First-principles data

- PbHg2 [P6/mmm]: PBEsol cell volume per atom 25.3 Å^3/atom
- hcp Lu, (0001) in-plane biaxial strain of +2%: PBE cell volume per atom 29.9 Å^3/atom [expt.: unstrained Lu (P63/mmc): volume 29.50 Å³/atom (diffraction)]
- chalcopyrite SnMgP₂: r2SCAN cell volume per atom 25.0 Å^3/atom
- GaAl3N4 [I-42m], -3% biaxial strain in the (100) plane: PBEsol cell volume per atom 10.4 Å^3/atom